First-principles data

With DFT (r2SCAN), we obtain for Sr2SiO3Cl2 (I4/m) (at 300 K) a frequency below which heat is carried (50%) of 39 cm-1 and a frequency below which heat is carried (90%) of 156 cm-1.
Calculations on NiV2F12 (P-1) with hybrid DFT (HSE06) yield a theoretical widest gap near the Fermi level of 3.174 eV, a theoretical gap between filled and empty levels of 3.174 eV and a largest spin moment on one atom of 1.796 μB.
Calculations on Cu2MoSe4 (I-42m) with r2SCAN+rVV10 yield a gap slope with pressure of -75.2 meV/GPa, a theoretical gap slope with log volume of 1.91 eV, a theoretical least direct gap slope with log volume of 1.73 eV and a hydrostatic bulk modulus of 25.3 GPa.
With DFT (r2SCAN), we obtain for the W-Ga pair (W(In)–Ga(Zn)) in InGaZnO4 (P2/m) (an ordered alloy) a transition level above valence band (+3/+2) of 1.52 eV.
Calculations on CoS2 (Pnnm) (double counting: fixed, bands: r2scan, kelvin: 600) with r2SCAN+DMFT at 600 K with a fixed double counting yield a magnetic ions' share of the states at the poorer edge of the gap by DMFT, taken as 0 if there is no gap or a wide band sets it of 0.00 %.
With DFT (r2SCAN), we obtain for the (101) surface of Sc3Ir (Pnma) a surface energy of 1.46 J/m2.
Calculations on Li3CoMn2O6 (C2) with r2SCAN+U shifted to the HSE06 gap yield a refractive index at 589 nm (nearly perpendicular to the ab plane) of 2.13, a refractive index at 589 nm (at 3° from a) of 2.33 and a refractive index at 589 nm (along b) of 2.36.
With r2SCAN+rVV10, we obtain for RbAgVTe3 (P2_1/m) a nearest neighbours (V–Te) of 2.68 Å, a nearest neighbours (Ag–Te) of 2.72 Å and a nearest neighbours (Rb–Te) of 3.61 Å.
With hybrid DFT (HSE06), we obtain for Na6PdGe2S8 (P-1) a theoretical least direct gap of 2.95 eV and a theoretical band gap with spin-orbit coupling of 2.92 eV.
Calculations on In (I4/mmm) with revTPSS yield a volume of 25.1 Å³/atom. In the lab, it shows a volume of 26.02 Å³/atom (diffraction).
With DFT (r2SCAN), we obtain for Sr3ZrSe5 (C2/m) a theoretical band gap of 0.00 eV.
Calculations on C12H16NiO2S8 (P-1) with r2SCAN+rVV10 yield an energy above hull of 202 meV/atom, a cohesive energy of 4.33 eV/atom and a density of 1.81 g/cm³.
Calculations on Zr3Rh4Zn (R-3m) with DFT (r2SCAN) (remark: elastically unstable) yield an elastic constant (C11) of 221 GPa, an elastic constant (C12) of 183 GPa, an elastic constant (C13) of 134 GPa, an elastic constant (C33) of 263 GPa, an elastic constant (C44) of -28.3 GPa and an elastic constant (C14) of -31.1 GPa.
With DFT (r2SCAN), we obtain for BaPd2AuP (P4/nmm) a field gradient Vzz (Ba) of -5.48 ×10²¹ V/m², a field gradient's asymmetry (Ba) of 0.00, a quadrupole coupling size (Ba) of 31.2 MHz, a highest NQR line (Ba) of 15.6 MHz, a field gradient Vzz (P) of 7.11 ×10²¹ V/m² and a field gradient's asymmetry (P) of 0.00.
With DFT (r2SCAN), we obtain for Ti6SnN3 (Cmc2_1) a shear modulus of 107 GPa and a Young's modulus of 268 GPa.
Calculations on ScRe2O6 (P2_1/c) with DFT (r2SCAN) (remark: metallic, and in good metals electrons carry most of the heat) yield a bulk over shear modulus of 2.08, a longitudinal sound speed of 6.95 km/s, a transverse sound speed of 3.77 km/s, a mean sound speed of 4.20 km/s, a Debye temperature of 560 K and a minimum lattice thermal conductivity of 1.6 W/(m K).